Computed values

4H-SiC, under uniaxial strain of -0.5% in the [0001] direction
functional: GW (G0W0@PBE)
computed energy gap: 3.16 eV
experimental value: unstrained SiC (4H, P63mc): band gap = 3.26 eV (300 K)

CsH3 in P4/mmm, No. 123
functional: HSE06
computed energy gap: 1.77 eV

In2Al2Se3S3 in C2, No. 5
functional: r2SCAN
computed energy gap: 1.39 eV

zinc-blende CdTe
functional: GW (G0W0@PBE)
computed energy gap: 1.45 eV
experimental value: band gap = 1.56 eV (0 K)

WSnS2Te2 in Imm2, +1% biaxial strain in the (100) plane
functional: LAK
computed energy gap: 0.00 eV

Be3Zn3S4Se2 (010) in Cm, No. 8, d_slab = 11.2 Å
functional: HSE06@PBE
computed energy gap: 3.86 eV

Nb2CBi MAX phase
functional: r2SCAN
computed energy gap: 0.00 eV

As in Cmce
functional: r²SCAN+D4
computed energy gap: 0.00 eV
experimental value: band gap = 0.3 eV (black arsenic, direct, bulk)

K3W2Cl9 in R3, No. 146
functional: r²SCAN+U
computed energy gap: 4.07 eV

TlMo3S3 in P63/m, No. 176
functional: HSE06
computed energy gap: 0.52 eV

AgZnAuI4 in I-4
functional: HSE06
computed energy gap: 2.64 eV

BeBrCl in Cmmm, No. 65
functional: HSE06
computed energy gap: 5.49 eV

MoCl3 in Pmmn, No. 59
functional: r2SCAN
computed energy gap: 2.01 eV

Rb2CuTaS4 in F222, No. 22
functional: an optimally tuned hybrid with spin-orbit coupling
computed energy gap: 3.91 eV

CaCuP in P63/mmc
functional: HSE06
computed energy gap: 0.41 eV
experimental value: CaCuP (hexagonal, planar Cu-P sheets, P63/mmc): band gap = 0.9 eV (film, optical transmission and reflection)

AlB2N2P in P3m1, No. 156, (0001) plane strained biaxially by -1.5%
functional: LDA
computed energy gap: 0.00 eV

K2PdCl4 in P4/mmm, No. 123, start: r²SCAN
functional: GW (G0W0@r²SCAN)
computed energy gap: 4.01 eV
experimental value: optical gap = 1.83 eV (single crystal, 8 K, optical absorption)

cubic HgTe in F-43m, No. 216, at a pressure of 2 GPa
functional: PBEsol+D3(BJ)
computed energy gap: 0.00 eV
experimental value: HgTe (F-43m) at ambient pressure: band gap = 0.0 eV (300 K)

Cs2ThBi2 in Ibam
functional: HSE06
computed energy gap: 1.07 eV

Hf3F11 in P1, No. 1
functional: r2SCAN
computed energy gap: 1.62 eV

alpha-Li2O, at a pressure of 4 GPa
functional: GW (G0W0@PBE)
computed energy gap: 7.53 eV
experimental value: Li2O (Fm-3m) at ambient pressure: band gap = 8.0 eV

Tl3(BH4)Br2 in P3m1, No. 156
functional: G0W0 with spin-orbit coupling
computed energy gap: 3.98 eV

Y2Hf3Os2Ir3 in P4/mmm, No. 123
functional: PBE
computed energy gap: 0.00 eV

GaAl2P2As in I-4m2
functional: r2SCAN
computed energy gap: 1.86 eV